DFT results

## Na4Ag2BiAs (Amm2)
r2SCAN+SOC results
VB spin splitting: 0.00 meV
linear-in-k valence-band spin-splitting parameter: 0.14 eV Å
CB spin splitting: 60 meV

## La6SbAs3S2 (#12)
r2SCAN+rVV10 results
bare plasma frequency ω_pl: 3.43 eV
RMS Fermi velocity: 6.49 ×10⁵ m/s
electrical resistivity times electron MFP: 27.8 ×10⁻¹⁶ Ω m²
smallest intraband plasma frequency: 3.35 eV
Drude plasma energy (maximum over directions): 3.51 eV
ρλ product along the best axis: 27.0 ×10⁻¹⁶ Ω m²

## fergusonite LuNbO4 (C2/c), F on O's site, site 8f at 0.17 0.29 0.66
HSE06 results
remark: further charges may be stable
(0/+) charge transition level above the VBM: 3.93 eV
(0/+) charge transition level below the CBM: 1.30 eV

## lead hafnium oxide (PbHfO3) (#160), -0.75% biaxial strain in the (0001) plane
N12-SX results
calculated energy gap: 4.33 eV
experiment: unstrained PbHfO3 (perovskite, Pbam): band gap 3.4 eV (optical measurement)

## TiAl3-type VPd3, +1.5% shear strain between [100] and [001]
GGA-PBEsol results
lowest q = 0 optical phonon frequency ν_opt (minus sign if imaginary): 149.5 1/cm

## silver gallium telluride (AgGaTe2) (#122)
r2SCAN+rVV10 results
crystal density: 5.96 g cm⁻³
decomposition energy ΔE_d (compound minus competing phases): -25 meV atom⁻¹
cohesive energy per atom: 3.10 eV/atom
experiment: density 6.08 g/cm³ (chalcopyrite, 298 K), cohesive energy 2.81 eV per atom (heat of atomization)

## L10 FePt (#123), at 300 K
r²SCAN results
third-order force as a percentage of the second-order force for classical thermal displacements: 16
Γ_4ph as a percentage of Γ_total for heat-carrying phonons: 8
percentage contribution of tunneling to thermal conductivity: 1

## strontium cobalt oxide (SrCo6O11) (#194)
r2SCAN+U results
remark: without LO-TO splitting
maximum zone-center phonon frequency (no LO-TO splitting): 784 1/cm

## half-Heusler YPdBi, Te dopant on a Bi site (Te_Bi)
HSE06 results
remark: further charges may be stable
(0/+) charge transition level above the VBM: 0.28 eV
(0/+) charge transition level below the CBM: 0.02 eV

## MgCoCl4·8H2O (#2)
HSE06 results
max abs(m) in Co atomic spheres: 2.59 μB

## scandium aluminum antimonide (ScAl4Sb5) (#82)
GGA-PBEsol results
static dielectric constant: 13.8

## TlPm(SO4)2 (#12)
r²SCAN results
atomic volume: 17.6 A^3/atom

## Li5MgZnAs3 (P3m1), bands: r2scan, direction: fastest, kelvin: 300, field: 100, length: 50
Monte Carlo on r2SCAN's valleys results
electron drift mobility in the field direction from Monte Carlo simulation: 180 cm²/Vs

## La2Ag2In intermetallic (#65)
r²SCAN results
interband imaginary permittivity ε″ at 3 eV: 7.5
interband imaginary permittivity ε″ at 5 eV: 6.8

## Mn2FeRu intermetallic (#123)
r²SCAN results
crystal density: 8.33 g cm⁻³
decomposition energy ΔE_d (compound minus competing phases): 68 meV atom⁻¹
cohesive energy per atom: 4.39 eV/atom
DOS at the Fermi level: 0.72 per eV per atom

## amorphous Si0.56B0.38Ca0.06Ox
r2SCAN+rVV10 results
remark: a learned potential made the glass; the cells have voids
specific heat capacity in the harmonic approximation at 100 K: 0.291 J/(g K)
specific heat capacity in the harmonic approximation at 150 K: 0.440 J/(g K)
specific heat capacity in the harmonic approximation at 200 K: 0.569 J/(g K)
specific heat capacity in the harmonic approximation at 250 K: 0.680 J/(g K)
specific heat capacity in the harmonic approximation at 300 K: 0.775 J/(g K)
specific heat capacity in the harmonic approximation at 400 K: 0.926 J/(g K)

## magnesium zinc mercury sulfide (MgZnHg2S4) (#121)
GGA-PBEsol results
CBM effective mass: 0.11 mₑ

## ScCdAu4 intermetallic (#216)
WC results
D(E) averaged from about 0.2 eV below to about 0.2 eV above E_F: 0.622 states/eV per atom

## ScHfC2 (R-3m)
r²SCAN results
G: 128 GPa
E-modulus: 315 GPa

## rock-salt TaC, +3% uniaxial strain along [111]
N12 results
remark: doubtful
strain-induced change in total energy: 13.11 meV atom⁻¹

## chromium niobium sulfide (Cr3NbS8) (#166)
r²SCAN results
G: 25.1 GPa
E-modulus: 64.6 GPa
Poisson's ratio ν: 0.29
crystal density: 3.71 g cm⁻³
inverse volume compressibility: 51.1 GPa
universal anisotropic index: 0.19

## barium strontium antimonide (BaSrSb2) (#8)
r2SCAN+rVV10 results
g(E_F): 0.12 per eV per atom

## La8Bi5Sb (I-4)
r2SCAN+rVV10 results
g(E_F): 0.82 per eV per atom

## GaAl3Sb3As (#25), +0.75% biaxial strain in the (100) plane
PBE0-1/3 results
lowest q = 0 optical phonon frequency ν_opt (minus sign if imaginary): 67.97 1/cm

## Cu2Au3Zn4 intermetallic (#71)
r²SCAN results
bare plasma frequency ω_pl: 7.44 eV
RMS Fermi velocity: 10.1 ×10⁵ m/s
electrical resistivity times electron MFP: 9.53 ×10⁻¹⁶ Ω m²
smallest intraband plasma frequency: 7.16 eV
Drude plasma energy (maximum over directions): 7.61 eV
ρλ product along the best axis: 9.13 ×10⁻¹⁶ Ω m²

## lanthanum palladium arsenide (LaPdAs) (#194), (10-12) slab, top layer PdAs, then 2 La
r²SCAN results
surface formation energy: 0.99 J/m2

## Cd5Se2Te3 (R3m)
r²SCAN results
cell parameter a: 4.520 angstrom
length of lattice vector c: 55.28 angstrom
crystal density: 5.617 g cm⁻³
nearest-neighbor distance averaged over all atoms: 2.739 angstrom

## Ag8BAs7Se16 (#2)
r2SCANh results
atomic volume: 23.3 A^3/atom

## Ta2Fe intermetallic (#164), at 2.5 GPa
HSE06 results
lowest q = 0 optical phonon frequency ν_opt (minus sign if imaginary): 141.4 1/cm

## TiSe2I2 (#2)
r2SCAN+rVV10 results
average Bader volume per Ti atom: 10.3 Å³
average Bader volume per Se atom: 28.5 Å³
average Bader volume per I atom: 41.1 Å³

## tantalum manganese boride (TaMnB2) (#62)
r2SCAN+SOC results
orbital magnetic moment of tantalum with spins along the a axis: -0.003 μB
μ_orb of Mn (spins ∥ c): 0.041 μB

## SrCa2O3 (P-3m1), N on O's site, site 1b at 0 0 0.5
HSE06 results
remark: further charges may be stable
(0/+) charge transition level above the VBM: 1.09 eV
(0/+) charge transition level below the CBM: 3.91 eV
(−/0) charge transition level above the VBM: 2.53 eV
(−/0) charge transition level below the CBM: 2.47 eV